Computed values

According to r2SCAN, Sn-site In (In_Sn) in PtPd9Sn2 intermetallic in No. 123 (1 in 4) has a lattice constant a of 3.992 Å, a lattice constant c of 11.79 Å, a mean distance from the doped site to its 12 nearest neighbours of 2.819 Å and a change in volume per atom of -0.082 %.

At the r2SCAN level, the iridium rhodium silicide IrRhSi2 in No. 11 (-0.5% biaxial strain in the (010) plane) shows a lattice constant a of 5.531 Å, a lattice constant b of 3.182 Å, a lattice constant c of 6.310 Å, a density of 10.51 g/cm³, a mean distance to the nearest neighbour of 2.407 Å and a shortest distance from Ir to its first shell of neighbours of 2.415 Å.

At the r2SCAN0 level, beta-MgMoO4 shows a lattice constant a of 10.228 Å, a lattice constant b of 9.218 Å, a lattice constant c of 6.995 Å and a cell angle β of 107.12 degrees.

According to r2SCAN, Ti4Co7Ni intermetallic in No. 10 (at 20 GPa) has a lattice constant a of 4.537 Å, a lattice constant b of 4.547 Å, a lattice constant c of 6.422 Å, a density of 8.306 g/cm³, a mean distance to the nearest neighbour of 2.392 Å and a shortest distance from Ti to its first shell of neighbours of 2.650 Å.

According to r2SCAN, C15 ErPt2 has a lattice constant a of 7.599 Å. In the lab, it shows a = 7.575 Å (diffraction).

According to r2SCAN+rVV10, CrTeBr in C2/m has a lattice constant a of 14.25 Å, a lattice constant b of 3.777 Å, a lattice constant c of 6.702 Å, a density of 5.375 g/cm³, a mean distance to the nearest neighbour of 2.644 Å and a β of the conventional cell of 117.3 °.

At the r2SCAN level, GaAlAsSb in No. 8 shows a lattice constant a of 18.17 Å, a lattice constant b of 4.187 Å and a lattice constant c of 8.372 Å.

According to r2SCAN, Y substituting for Zr (site 1 of 2) in HfZr3O8 in C222 (1 in 12) has a lattice constant a of 5.693 Å, a lattice constant b of 10.69 Å, a lattice constant c of 5.693 Å, a mean distance from the doped site to its 6 nearest neighbours of 2.219 Å and a change in volume per atom of 1.175 %.

According to r2SCAN, V substituting for Si (site 1 of 3) in GeSi5C5Sn in P3 (1 in 15) has a lattice constant a of 5.681 Å, a lattice constant c of 5.436 Å, a mean distance from the doped site to its 3 nearest neighbours of 1.991 Å and a change in volume per atom of 0.641 %.

At the r2SCAN level, O-site N (N_O) in barium lanthanum ruthenium oxide Ba2LaRuO6 in No. 148 (1 in 18) (remark: not the ground state) shows a lattice constant a of 6.022 Å, a lattice constant c of 14.92 Å, a mean distance from the doped site to its nearest neighbour of 1.670 Å and a change in volume per atom of 0.495 %.

At the r2SCAN level, CeCoGeH in No. 129 (-1.6% biaxial strain in the (110) plane) shows a lattice constant a of 3.956 Å, a lattice constant c of 7.307 Å, a density of 7.920 g/cm³, a mean distance to the nearest neighbour of 2.350 Å, a shortest distance from Co to its first shell of neighbours of 2.342 Å and a longest distance from Co to its first shell of neighbours of 2.342 Å. In the lab, unstrained CeCoGeH (P4/nmm) shows a = 4.04, c = 7.735 Å (diffraction).

According to r2SCAN, ilmenite-type ZnSnO3 (+1.5% biaxial strain in the (0001) plane) has a lattice constant a of 5.379 Å, a lattice constant c of 13.88 Å, a density of 6.649 g/cm³, a mean distance to the nearest neighbour of 2.043 Å, a shortest distance from Sn to its first shell of neighbours of 2.054 Å and a longest distance from Sn to its first shell of neighbours of 2.125 Å. Measurements on unstrained ZnSnO3 (ilmenite, R-3) find a = 5.284, c = 14.091 Å (powder X-ray diffraction).